Computed values

At the r²SCAN level, intermetallic Ho<sub>2</sub>NiAl<sub>3</sub> (R-3m) shows a density of 7.06 g/cm³, an energy above competing phases of 50 meV/atom and a states at Fermi level of 0.56 per eV per atom.

According to r²SCAN, orthorhombic CaBr<sub>2</sub> has an electronic permittivity by r2SCAN of 3.07.

At the r²SCAN level, the manganese tin antimonide Mn<sub>2</sub>SnSb (Pmmn) shows a largest atomic moment of 3.72 μB, a magnetisation of 0.96 T, a size of the spin polarisation at Fermi level of 19 % and a lead of parallel spins over the best other order of 93.2 meV per magnetic atom.

According to HSE06, the rubidium lutetium tungsten oxide RbLuW<sub>2</sub>O<sub>8</sub> (I-4) has a computed band gap of 5.08 eV.

At the r²SCAN level, WAlB MAB phase shows a volume of 11.5 Å³/atom.

According to HSE06, the beryllium palladium fluoride BePdF<sub>6</sub> (P-1) has a computed band gap of 3.47 eV.

According to LAK, body-centered cubic Mo has a volume of 16.3 Å³/atom. Experiment gives it a volume of 15.57 Å³/atom (diffraction).

According to HSE06, alpha-CuAlCl<sub>4</sub> has a computed least direct gap of 4.63 eV. As measured, it has an optical gap of 4.39 eV (powder, diffuse reflectance).

At the r²SCAN level, intermetallic Li<sub>2</sub>IrAl (F-43m) shows an energy of formation of -0.50 eV/atom.

According to optB88-vdW, InB<sub>2</sub>N<sub>3</sub> (P6<sub>3</sub>/mmc) has a density of states within about 0.4 eV of the Fermi level of 0.103 states/eV per atom.

According to r2SCANh, Cs<sub>2</sub>TiO<sub>2</sub>S (Cmcm) has a computed band gap of 3.67 eV.

According to r2SCAN with spin-orbit coupling, the sodium indium aluminum telluride NaInAl<sub>2</sub>Te<sub>4</sub> (I422) has a spin splitting at the valence edge in r2SCAN of 218 meV, a spin splitting at the conduction edge in r2SCAN of 49 meV and a valley splitting of the valence edge in r2SCAN of 218 meV.